Calculated properties

Within r²SCAN, Cs2CuAuH6 (space group #139) is found to have an effective mass of electrons of 0.56 mₑ.
MgHg2ZnTe4 (space group P3m1) (+3.38% shear strain between [11-20] and [0001]) was studied in r²SCAN, where its strain-induced change in total energy equals 1.478 meV/atom and its τ equals 0.422 GPa.
Within r²SCAN, CuSe2O5 (space group Pbcn) is found to have an atomic volume of 13.2 Å^3/atom. As measured, CuSe2O5 (C2/c) has a volume of 13.97 Å³/atom (292 K, diffraction).
Ag_Pt× in ScPt2Ag (space group #139) (32-atom cell, from the pure elements) was studied in PBEsol, where its defect formation enthalpy ΔHf equals 0.90 eV.